Crystal; Symmetry; Case; Theory; Remark; Result; expt.
Ba4As2O; I4mm, #107; -; r2SCAN+rVV10; -; bulk modulus 42 GPa; -
CaPtZnSi2; I-4m2, #119; -; r2SCAN meta-GGA; -; "interband ε2 (0.5 eV) 23; interband ε2 (0.75 eV) 25; interband ε2 (1 eV) 26; interband ε2 (1.25 eV) 21; interband ε2 (1.5 eV) 11; interband ε2 (2 eV) 9.9"; -
indium monosulfide (InS); P63/mmc, #194; -; r2SCAN+rVV10; -; energy of formation -0.7 eV per atom; InS (Pnnm): formation enthalpy = -138.1 kJ/mol, or -0.7157 eV/atom (298.15 K)
SnHg3S4; P-43m; -; r2SCAN meta-GGA; -; mean electron mass 0.30 electron masses; -
Zr3Ir2CuGa2Al; Amm2, #38; -; r2SCAN meta-GGA; -; "quadrupole coupling size (Ga) 21.1 MHz; highest NQR line (Ga) 11.8 MHz; field gradient Vzz (Al) -1.74 ×10²¹ V/m²; field gradient's asymmetry (Al) 0.87; quadrupole coupling size (Al) 6.15 MHz; highest NQR line (Al) 1.66 MHz"; -
Ba5Si2N6; P212121, #19; Co_{Si}, Wyckoff position 4a (0.19, 0.63, 0.81); r2SCAN with HSE06 band edges; further charges may be stable; "transition level above valence band (-1/-2) 2.19 eV; transition level below conduction band (-1/-2) 0.28 eV"; -
sodium aluminum molybdate (NaAlMo2O8); P-3m1, #164; -; r2SCAN meta-GGA; -; volume 14 Å³ per atom; NaAlMo2O8 (C2/c): volume = 14.07 Å³/atom (diffraction)
Mg4P6N12S; I-43m; O on N's site; r2SCAN with HSE06 band edges; -; emission width at 300 K (hole capture at charge -1) 0.76 eV; -
non-crystalline SiN (atomic ratio Si:N = 42.9:57.1); -; Ga_{Si}; HSE06 hybrid DFT; "this method missed its lab check in oxides; a learned potential made the glass; only 2 of 6 sites gave a value"; standard deviation over sites of the vertical level above valence band (charge 0 to -1) 0.43 eV; -
SrSn(PO4)2; C2/c, #15; -; Boltzmann equation in the hybrid HSE06; -; "share of the lattice thermal conductivity that is tunnelling between modes at 300 K by the Boltzmann equation in HSE06 13.15 %; ratio of the best direction's lattice thermal conductivity to the worst's at 300 K by the Boltzmann equation in HSE06 1.85; lattice thermal conductivity in its worst direction at 300 K by the Boltzmann equation in HSE06 1.81 W/(m K); mean width of the phonons, as a share of their frequency, at 300 K by the Boltzmann equation in HSE06 2.59 %; mean lattice thermal conductivity in HSE06 at 300 K 2.58 W/(m K)"; -
Sr6Fe(CN2)2N3(010) surface; P21212, #18; a half-occupied layer of N termination above C, N, Sr, Sr, SrN, FeN, SrN, Sr, Sr, N, C, 2 N and C; r2SCAN meta-GGA; -; moment within spheres of topmost atoms (Fe) 2.43 μB; -
LaPS; Pnma; -; r2SCAN meta-GGA; -; "shear modulus 43.5 GPa; Young's modulus 109 GPa; Poisson ratio 0.25; density 4.78 g/cm³; hydrostatic bulk modulus 73.2 GPa; universal anisotropy index 0.30"; -
Si2B7P7; R3m; -; r2SCAN meta-GGA; -; "shear modulus 146 GPa; Young's modulus 332 GPa"; -
SrMnSn; P4/nmm, #129; -; optB88-vdW; not the ground state; net moment 1.3 μB per atom; -
AgAl3In2Se8; P-4; -; PET-OMAD-S+D3(BJ) (machine-learned potential); -; "transverse speed of sound in a polycrystal 1.958 km/s; elastic Debye temperature 224.3 K"; -
Nb8Ge; Fmmm, #69; -; r2SCAN+DMFT at 600 K with a fixed double counting; -; magnetic ions' share of the states at the poorer edge of the gap by DMFT, taken as 0 if there is no gap or a wide band sets it 0.00 %; -
ordered Ba0.75Sr0.25O; Cmmm, #65; self-trapped hole (STH); r2SCAN meta-GGA; -; "trapping energy 0.04 eV; level above valence band 1.45 eV; distortion energy 1.41 eV"; -
Ca3Mg7Ir4; C2/m; 193Ir Mössbauer spectrum; r2SCAN meta-GGA; -; mean isomer shift against Ir metal 1.50 mm/s; -
CrOSe; C2/m, #12; calculated at 300 K; r2SCAN meta-GGA; -; "lattice thermal conductivity (a) 16 W/(m K); lattice thermal conductivity (b) 20 W/(m K); lattice thermal conductivity (c) 22 W/(m K)"; -
Pt4Cu3Ge; I4/mmm, #139; -; r2SCAN meta-GGA; -; "absorption of a small sphere in water (400 to 700 nm) 16 μm²/μm³; absorption of a small sphere in water (700 to 1350 nm) 5.4 μm²/μm³"; -
Ho2Ni2Sn; P4/mbm; -; r2SCAN meta-GGA; -; "colour CIELAB (L*) 78; colour CIELAB (a*) 2; colour CIELAB (b*) 2; colour CIELAB (C*) 3"; -
BaYAgTe3; Cmcm, #63; -; r2SCAN and r2SCAN+rVV10; -; highest polar longitudinal frequency 180 cm-1; -
Sr2RhCu2; Immm, #71; -; r2SCAN meta-GGA; -; resistivity times mean free path along worst axis 35.9 ×10⁻¹⁶ Ω m²; -
Sc3InAl2N6; Amm2, #38; +2.4% [010] uniaxial strain; HSE06 hybrid DFT; -; computed band gap 1.8 eV; -
MgIn8Sn2; P4/mmm, #123; -; r2SCAN meta-GGA; -; "electrons per atom (filled shells, In 5s) 1.4; band centre from the Fermi level (filled shells, In 5s) -4.64 eV; electrons per atom (filled shells, In 5p) 1.8; band centre from the Fermi level (filled shells, In 5p) -3.39 eV; electrons per atom (filled shells, Sn 5s) 1.6; band centre from the Fermi level (filled shells, Sn 5s) -6.50 eV"; -
In3GaP2Sb2; C2; +1% biaxial strain in the (100) plane; r2SCAN meta-GGA; -; computed band gap 0.4 eV; -
Tl2InPuBr8; P2/m, #10; -; r2SCAN+rVV10; -; volume 35 Å³ per atom; -
C12H17Cl2N2O3Re; P1, #1; -; r2SCAN+rVV10; -; energy of formation -0.3 eV per atom; -
marcasite-type FeP2; Pnnm; -; r2SCAN meta-GGA; -; "gap slope with pressure 4.8 meV/GPa; computed gap slope with log volume -0.89 eV; computed least direct gap slope with log volume -1.48 eV; hydrostatic bulk modulus 185 GPa"; -
chalcopyrite silver gallium selenide; -; V_{Ga}; r2SCAN with HSE06 band edges; -; "transition level above valence band (-2/-3) 1.22 eV; transition level below conduction band (-2/-3) 0.18 eV"; -
CePtZn; Pnma, #62; -; r2SCAN meta-GGA; -; "resistivity times mean free path along worst axis 24.8 ×10⁻¹⁶ Ω m²; spin polarisation of current -36 %"; -
FeCrN2; I-42d, #122; -; r2SCAN meta-GGA; -; energy of formation -0.4 eV per atom; -